Calculated properties

[r2SCAN+rVV10] cubic calcium hexafluorozirconate (space group Fm-3m) (remark: without LO-TO splitting): top zone-centre optical mode = 635 1/cm [measured: highest zone-centre phonon 637 cm⁻¹ (powder, 295 K, micro-Raman)]